DFT results

Au₈Al [I4/mmm, tetragonal]
functional: r2SCAN meta-GGA
permittivity at 633 nm (ε1): -13
permittivity at 633 nm (ε2): 4.4

zinc monoselenide, complex formed by a missing selenium atom and chlorine on the selenium site (v_Se–Cl_Se)
functional: r2SCAN meta-GGA
remark: the host may rearrange around Cl_Se–v_Se(+1); the host may rearrange around Cl_Se–v_Se(-1)
transition level above valence band (+1/-1): 1.58 eV

BaSn₂Bi₂ [I4/mmm, tetragonal]
functional: r²SCAN+rVV10
volume: 34.9 Å³ per atom

Na₂GeBrCl₃ [Amm2, orthorhombic]
functional: DFT-LDA
transverse speed of sound in a polycrystal: 1.955 km/s
elastic Debye temperature: 227.0 K

K₂ZrGe₂O₇ [C2/c, monoclinic]
functional: r2SCAN meta-GGA
rms displacement at 298 K (K, a): 0.131 Å
rms displacement at 298 K (K, b): 0.105 Å
rms displacement at 298 K (K, c): 0.148 Å
rms displacement at 298 K (Zr, a): 0.066 Å
rms displacement at 298 K (Zr, b): 0.068 Å
rms displacement at 298 K (Zr, c): 0.074 Å

La₃YS₄ [C2/m, monoclinic]
functional: r2SCAN meta-GGA
unscreened plasma energy of free electrons: 5.20 eV
least unscreened plasma energy over polarisations: 4.97 eV
lowest plasmon: 12.04 eV
plasmonic quality −ε1/ε2 at 633 nm: 1.7
sunlight absorbed by an opaque piece: 34 %
daylight through a 10 nm film: 75 %

CdThMo₃O₁₂ [P6₃/m, hexagonal]
functional: r²SCAN shifted to the HSE06 gap
refractive index at 589 nm (across c): 2.04
refractive index at 589 nm (along c): 2.07

Sr₃LaNb₃O₁₂ [R3, rhombohedral]
functional: r2SCAN meta-GGA
vibrational free energy (50 K): 60 meV/atom
vibrational free energy (100 K): 58 meV/atom
vibrational free energy (200 K): 46 meV/atom
vibrational free energy (298 K): 27 meV/atom
vibrational free energy (600 K): -70 meV/atom
vibrational free energy (1000 K): -255 meV/atom

NbPtAg₃Pd [C2/m, monoclinic]
functional: HSE06 hybrid DFT
density of states within about 0.4 eV of the Fermi level: 0.525 states/eV per atom

CuScZrSe₄ [Imma, orthorhombic], p-type transport
functional: HSE06+SOC
Seebeck coefficient at 900 K (doping 1e+18 per cm³): 10 μV/K
Seebeck coefficient at 900 K (doping 1e+19 per cm³): 214 μV/K
Seebeck coefficient at 900 K (doping 1e+20 per cm³): 215 μV/K
Seebeck coefficient at 900 K (doping 1e+21 per cm³): 91 μV/K

scandium sesquiselenide [Fddd, orthorhombic]
functional: HSE12s
calculated band gap: 1.57 eV
measured: band gap 2.13 eV

La3Mg7Zn4 [C2/m]
functional: r2SCAN meta-GGA
plasma frequency: 2.57 eV
rms Fermi velocity: 2.96 ×10⁵ m/s
resistivity times mean free path: 25.1 ×10⁻¹⁶ Ω m²
lowest plasma frequency: 2.07 eV
highest plasma frequency: 3.12 eV
resistivity times mean free path along best axis: 17.5 ×10⁻¹⁶ Ω m²

Ru₃Rh₂Co₇ [P3m1, trigonal]
functional: PET-OMat-S (machine-learned potential)
volume: 12.3 Å³ per atom

tetragonal barium tungsten oxide, missing oxygen atom (v_O)
functional: r²SCAN with HSE06 band edges
remark: further charges may be stable
zero phonon line (hole capture at charge 0): 3.40 eV
relaxation energy (hole capture at charge 0): 1.02 eV
mean phonon energy (hole capture at charge 0): 39 meV
classical barrier to nonradiative capture (hole capture at charge 0): 1.39 eV
emission peak if radiative (hole capture at charge 0): 2.38 eV
emission width at 300 K (hole capture at charge 0): 0.59 eV

Ba3NiNb2O9 [P-3m1]
functional: HSE06 hybrid DFT
calculated least direct gap: 4.54 eV

melt-quenched amorphous Al₀.₂₅Si₀.₁₂₅O₀.₆₂₅, hafnium on the aluminum site (Hf_Al), mean over sites
functional: HSE06 hybrid DFT
remark: this method failed its lab check; a learned potential made the glass; HSE06 spreads holes too much in silica
effective correlation energy U (charge 0): -0.01 eV

Ba6SrCa2 [Fmmm]
functional: r2SCAN meta-GGA
field gradient Vzz (Sr): -0.44 ×10²¹ V/m²
field gradient's asymmetry (Sr): 0.24
quadrupole coupling size (Sr): 3.26 MHz
highest NQR line (Sr): 0.541 MHz
field gradient Vzz (Ca): -0.10 ×10²¹ V/m²
field gradient's asymmetry (Ca): 0.76

Rb₃MgGe₂Br₉ [P-3m1, trigonal]
functional: r²SCAN+rVV10 shifted to the HSE06 gap
refractive index at 589 nm (across c): 2.32
refractive index at 589 nm (along c): 2.33

La₇GeP₅ [Cmcm, orthorhombic]
functional: r²SCAN+rVV10
volume: 28.9 Å³ per atom

NH4AlGeO4 [Cc]
functional: r2SCAN meta-GGA
formation energy: -1.53 eV per atom

indium monophosphide, iridium on the indium site (Ir_In), 1 in 16
functional: MACE-MPA-0 (machine-learned potential)
substitution energy: 0.63 eV

SnGe3SeTe3 [Pm], -1% biaxial strain in the (001) plane
functional: r²SCAN+rVV10
volume: 27.8 Å³ per atom

CeSnOS₂ [P4/nmm, tetragonal]
functional: r2SCAN meta-GGA
plasma frequency: 3.10 eV
rms Fermi velocity: 2.69 ×10⁵ m/s
resistivity times mean free path: 24.1 ×10⁻¹⁶ Ω m²
lowest plasma frequency: 0.49 eV
highest plasma frequency: 3.78 eV
resistivity times mean free path along best axis: 16.7 ×10⁻¹⁶ Ω m²

C₁₆H₂₄MgN₂O₈ [P-1, triclinic]
functional: r²SCAN+rVV10 shifted to the HSE06 gap
refractive index at long wavelengths: 1.65
electronic permittivity: 2.73
refractive index at 589 nm: 1.68
birefringence at long wavelengths: 0.261
birefringence at 589 nm: 0.286
Abbe number: 31

Ruddlesden–Popper Sr3Ti2O7 [I4/mmm]
functional: r²SCAN+U
volume: 12.9 Å³ per atom
measured: volume 12.92 Å³/atom (diffraction)

BaLu₂O₄ [Fd-3m, cubic]
functional: r2SCAN meta-GGA
energy above hull: 45 meV/atom
cohesive energy: 6.68 eV/atom
density: 7.81 g/cm³

GdTbAg2Te4 [Cmm2]
functional: r²SCAN+rVV10
nearest neighbours (Ag–Te): 2.89 Å
nearest neighbours (Tb–Te): 3.01 Å
nearest neighbours (Gd–Te): 3.03 Å

PbMn₂SnO₈ [Cmmm, orthorhombic], at 600 K
functional: r²SCAN+U
frequency below which heat is carried in 100 nm grains (50%): 120 cm-1
frequency below which heat is carried in 100 nm grains (90%): 359 cm-1

Na₂PaTiS₄ [P2/m, monoclinic]
functional: r2SCAN meta-GGA
magnetic moment: 0.00 μB per atom

CaMo₂O₄ [I-4m2, tetragonal], double counting: following, bands: pbesol, kelvin: 600
functional: PBEsol+DMFT at 600 K
magnetic ions' share of the states at the poorer edge of the gap by DMFT, taken as 0 if there is no gap or a wide band sets it: 0.00 %

rhombohedral CrCl3 [R-3], sheet, 2 layers
functional: vdW-DF-C09
cleavage energy: 0.39 J/m²

monolayer Sb2Te3 on AuAl2(111)
functional: r²SCAN+rVV10
unrelaxed work of separation: 0.803 J/m²
spacing: 2.722 Å
work function of the contact: 4.445 eV